Calculated properties

r2SCAN+rVV10 gives Au1 Ca1 Sc1 Te3 (space group Cmcm) a volume per atom of 27.2 Å³/atom.
r²SCAN predicts that Na4Al3HSi3O12 (space group P-43n) has a volume per atom of 14.5 Å³/atom.
MS1 gives Pb1 S2 Sn1 (space group R-3m) (biaxial ε_∥ = +1%, (0001) plane) a volume per atom of 26.0 Å³/atom.
r²SCAN gives CaAgScF6 (space group P42nm) a volume per atom of 15.4 Å³/atom.
MACE-MPA-0 (machine-learned potential) gives Ge1 Mg2 O4 Zn1 (space group C2/m) a volume per atom of 10.8 Å³/atom.
PET-MAD-S 1.6 (machine-learned potential) predicts that Ru2 V1 Zn1 (space group Fm-3m) (under 10 GPa) has a volume per atom of 12.7 Å³/atom.
N12 predicts that Si5C (space group Cm) has a volume per atom of 15.9 Å³/atom.
r2SCAN+U gives Mg30NbVO32 (space group P4/mmm) a volume per atom of 9.4 Å³/atom.
In experiments on RhTe2 (Pa-3), the volume is 22.27 Å³/atom (diffraction). r2SCAN+rVV10 predicts that CdI2-type rhodium ditelluride has a volume per atom of 24.0 Å³/atom.
r²SCAN predicts that CaGe3 (space group R-3m) has a volume per atom of 20.9 Å³/atom.
SevenNet-l3i5 (machine-learned potential) gives Co1 Fe4 Ga5 (space group P4/mmm) (biaxial ε_∥ = +2%, (001) plane) a volume per atom of 12.4 Å³/atom.
GGA-PBEsol gives Ba4 Pd4 Se1 Te3 (space group Imm2) a volume per atom of 27.2 Å³/atom.
HSE gives Hf1 In1 (space group P4/nmm) a volume per atom of 23.1 Å³/atom.
Experiment gives Er1 Zn5 (P6/mmm) a volume of 17.54 Å³/atom (diffraction). r²SCAN predicts that Er1 Zn5 (space group P6/mmm) has a volume per atom of 16.5 Å³/atom.
r²SCAN gives Ba2 Cu1 Ge3 (space group Fmmm) a volume per atom of 26.7 Å³/atom.
HSE predicts that Pt1 Se1 Sn1 (space group Pca2_1) has a volume per atom of 20.7 Å³/atom.
PET-MAD-S 1.6 (machine-learned potential) gives Ba1 S6 Sr1 (space group C2) ((1+1) SL) a volume per atom of 27.0 Å³/atom.
As measured, LuPo (Fm-3m) has a volume of 29.20 Å³/atom (diffraction). r2SCAN+rVV10 predicts that lutetium polonide (space group Fm-3m) has a volume per atom of 29.4 Å³/atom.
r²SCAN predicts that Al2GeS (space group I-42d) has a volume per atom of 21.9 Å³/atom.
HSE06+D3 predicts that MgCrC2O6 (space group C2/m) has a volume per atom of 11.2 Å³/atom.
When MoGe2 (Pnma) is measured, the volume is 15.65 Å³/atom (diffraction). rev-vdW-DF2 gives beta-molybdenum digermanide (space group I4/mmm) a volume per atom of 15.2 Å³/atom.
r2SCAN+rVV10 predicts that Cl8 Cu2 Hf1 Na1 (space group P-1) has a volume per atom of 24.1 Å³/atom.
Experiment gives C4H9N3O2 (P21/c) a volume of 8.97 Å³/atom (298 K, diffraction). r2SCAN+rVV10 gives C4H9N3O2 (space group P2_1/c) a volume per atom of 8.5 Å³/atom.
As measured, CaTi2O4 (Cmcm) has a volume of 10.87 Å³/atom (diffraction). r²SCAN gives CaTi2O4 (space group Cmcm) a volume per atom of 10.7 Å³/atom.
r²SCAN predicts that At1 Bi1 Na2 O6 (space group P2_1/c) has a volume per atom of 13.3 Å³/atom.
When CuInS2 (I-42d) is measured, the volume is 21.20 Å³/atom (diffraction). MS2 predicts that chalcopyrite copper indium sulfide (space group I-42d) has a volume per atom of 21.2 Å³/atom.
r2SCAN+U gives Ca1 Co1 Np1 O6 (space group P-31c) a volume per atom of 12.9 Å³/atom.
Stillinger-Weber (force field) gives Cd5 Hg3 Se6 Te2 (space group R3m) (-0.75% axial strain in the [1-100] direction) a volume per atom of 29.2 Å³/atom.
r2SCAN+D4 predicts that MoBr2Cl2 (space group Immm) has a volume per atom of 26.0 Å³/atom.
r2SCANh predicts that double perovskite barium indium tantalate has a volume per atom of 14.2 Å³/atom.
Stillinger-Weber (force field) gives Cd2 Hg2 Se1 Te3 (space group P3m1) a volume per atom of 32.3 Å³/atom.
r²SCAN gives B2 Ru5 Si1 V2 (space group P4/mbm) a volume per atom of 11.8 Å³/atom.